First-principles data

rhombohedral K3Tl3SnO8 (R-3m) | DFT-r2SCAN (remark: without LO-TO splitting) | highest-frequency Γ mode without LO–TO splitting: 530 1/cm
tetragonal Ti4Zn (I4/mmm), +2.4% (100) biaxial strain, out-of-plane dimension fixed | MACE-MPA-0 (machine-learned potential) (remark: without LO-TO splitting) | highest-frequency Γ mode without LO–TO splitting: 232 1/cm
CaNiN (P42/mmc) | DFT (LDA) (remark: without LO-TO splitting) | highest-frequency Γ mode without LO–TO splitting: 908 1/cm
triclinic Tl3SbS4 (P-1) | r2SCAN+rVV10 (remark: without LO-TO splitting) | highest-frequency Γ mode without LO–TO splitting: 369 1/cm
hexagonal RbAlPH (P6_3mc), (0001) biaxial strain, ε = +3% | DFT (LDA) (remark: without LO-TO splitting) | highest-frequency Γ mode without LO–TO splitting: 1672 1/cm
monoclinic CaN2Cl2 (C2/m), (001) biaxial strain, ε = +0.8% | r2SCAN+D3(BJ) (remark: without LO-TO splitting) | highest-frequency Γ mode without LO–TO splitting: 2410 1/cm
tetragonal ZnSnP2 (zinc tin diphosphide) (P-4m2) | DFT-r2SCAN (remark: without LO-TO splitting) | highest-frequency Γ mode without LO–TO splitting: 336 1/cm
wurtzite BP (P63mc), +1.5% biaxial strain in the (11-20) plane | DFT (LDA) (remark: without LO-TO splitting) | highest-frequency Γ mode without LO–TO splitting: 803 1/cm; vs observed: unstrained BP (zinc blende, F-43m): highest zone-centre phonon 794 cm⁻¹ (300 K, Raman scattering)
KNaAg2C4N4 (P2/m), at 2 GPa | PBE0 (remark: without LO-TO splitting) | highest-frequency Γ mode without LO–TO splitting: 2264 1/cm
orthorhombic Ag5Pt (Cmmm), lattice parameters set to Rh5Pt values | SevenNet-0 (machine-learned potential) (remark: without LO-TO splitting) | highest-frequency Γ mode without LO–TO splitting: 260 1/cm
HfZr2C3 (P-3m1) | DFT-r2SCAN (remark: without LO-TO splitting) | highest-frequency Γ mode without LO–TO splitting: 658 1/cm
Al2TeSe (P-6m2) | PET-OMat-S+D3(BJ) (machine-learned potential) (remark: without LO-TO splitting) | highest-frequency Γ mode without LO–TO splitting: 447 1/cm
In2Al5As4P3 (R3m) | DFT-r2SCAN (remark: without LO-TO splitting) | highest-frequency Γ mode without LO–TO splitting: 449 1/cm
Ba3Sn2O7 (Cmmm) | rigid-ion Morse (force field) (remark: without LO-TO splitting) | highest-frequency Γ mode without LO–TO splitting: 742 1/cm
tetragonal CuPdAs (P4/nmm) | DFT-PBEsol (remark: without LO-TO splitting) | highest-frequency Γ mode without LO–TO splitting: 202 1/cm
AlGa3Se4Te2 (Cm) | DFT-PBEsol (remark: without LO-TO splitting) | highest-frequency Γ mode without LO–TO splitting: 385 1/cm
orthorhombic Ti3O (Cmcm) | DFT-r2SCAN (remark: without LO-TO splitting) | highest-frequency Γ mode without LO–TO splitting: 493 1/cm
tetragonal RbMgTlF4 (I4mm), lattice parameters set to KMgTlF4 values | DFT-PBEsol (remark: without LO-TO splitting) | highest-frequency Γ mode without LO–TO splitting: 456 1/cm
monoclinic Sn2O(C4O4)·H2O (C2/m) | r2SCAN+rVV10 (remark: without LO-TO splitting) | highest-frequency Γ mode without LO–TO splitting: 3148 1/cm
cubic Rb3CoH6 (Fm-3m) | DFT-PBEsol (remark: without LO-TO splitting) | highest-frequency Γ mode without LO–TO splitting: 1837 1/cm
hexagonal YHBrI (P6_3mc), +2% strain applied along the [0001] axis | PET-OMAD-S+D3(BJ) (machine-learned potential) (remark: without LO-TO splitting) | highest-frequency Γ mode without LO–TO splitting: 1066 1/cm
tetragonal NbRuSi2 (P4/nmm) | DFT-HSE06 (remark: without LO-TO splitting) | highest-frequency Γ mode without LO–TO splitting: 396 1/cm
trigonal Y3PtZn2 (P-3m1) | DFT-PBEsol (remark: without LO-TO splitting) | highest-frequency Γ mode without LO–TO splitting: 180 1/cm
rhombohedral Zn3In2O6 (R3m), +3% (0001) biaxial strain, out-of-plane dimension fixed | PET-OMAD-S (machine-learned potential) (remark: without LO-TO splitting) | highest-frequency Γ mode without LO–TO splitting: 611 1/cm
tetragonal YMn2Ga2C (P4/mmm), -3% [100] uniaxial strain, lateral dimensions fixed | DFT-HSE06 (remark: without LO-TO splitting) | highest-frequency Γ mode without LO–TO splitting: 619 1/cm
HfSeCl2 (R3m) | DFT (LDA) (remark: without LO-TO splitting) | highest-frequency Γ mode without LO–TO splitting: 360 1/cm
trigonal Ga3AlN2Sb2 (P3m1) | SevenNet-0 (machine-learned potential) (remark: without LO-TO splitting) | highest-frequency Γ mode without LO–TO splitting: 573 1/cm
cubic MnFe2Si (Fm-3m), (110) biaxial strain, ε = +0.8% | DFT-HSE06 (remark: doubtful; without LO-TO splitting) | highest-frequency Γ mode without LO–TO splitting: 337 1/cm
orthorhombic HfTaW2Si2 (Fmm2) | MACE-MPA-0 (machine-learned potential) (remark: without LO-TO splitting) | highest-frequency Γ mode without LO–TO splitting: 316 1/cm
tetragonal FeMnAl2 (P4/mmm) | DFT-r2SCAN (remark: doubtful: it relaxed to a cell whose proportions differ from the given one's by over 8%; without LO-TO splitting) | highest-frequency Γ mode without LO–TO splitting: 341 1/cm
cubic CaIn2O4 (calcium indium oxide) (Fd-3m), -3.6% (001) biaxial strain, out-of-plane dimension fixed | SevenNet-0 (machine-learned potential) (remark: without LO-TO splitting) | highest-frequency Γ mode without LO–TO splitting: 597 1/cm
orthorhombic K2PdSe2 (Immm) | DFT-r2SCAN (remark: without LO-TO splitting) | highest-frequency Γ mode without LO–TO splitting: 230 1/cm